DFT results

cesium thallium niobium telluride (Cs2TlNbTe4) (Fddd, orthorhombic) by r2SCAN+rVV10 => cell volume per atom 45.6 Å³/atom
cesium palladium bromide (Cs2PdBr4) (I4/mmm, tetragonal) by r2SCAN+rVV10 => cell volume per atom 40.8 Å³/atom
Al3CrO4(OH)4 (R3m) by r2SCAN+rVV10 => cell volume per atom 8.0 Å³/atom
ClFNa6O8S2 (Fm-3m, cubic) by r2SCAN => cell volume per atom 14.0 Å³/atom [lab value: volume = 14.19 Å³/atom (diffraction)]
CaPtSi (I41md) by r2SCAN => cell volume per atom 20.8 Å³/atom
Ca3Ge2Mg3S8 (R3m, rhombohedral) by HSE06 => cell volume per atom 20.5 Å³/atom
Sc2InN3 (I4/mmm) by PET-MAD-S 1.6 (machine-learned potential) => cell volume per atom 11.8 Å³/atom
hafnium zirconium nitride (Hf2ZrN) (P6_3/mmc, hexagonal) by r2SCAN => cell volume per atom 17.5 Å³/atom
Br3HfN3Ti2 (P2_1/m, monoclinic) by PBE => cell volume per atom 22.3 Å³/atom
calcium phosphide (Ca9P) (P-3m1, trigonal) by r2SCAN => cell volume per atom 41.3 Å³/atom
Ba2OS (R-3m, rhombohedral) by r2SCAN => cell volume per atom 26.6 Å³/atom
cesium thallium cadmium chloride (CsTlCd2Cl6) (P2_1/m, monoclinic), non-spin-polarized by r2SCAN => cell volume per atom 29.6 Å³/atom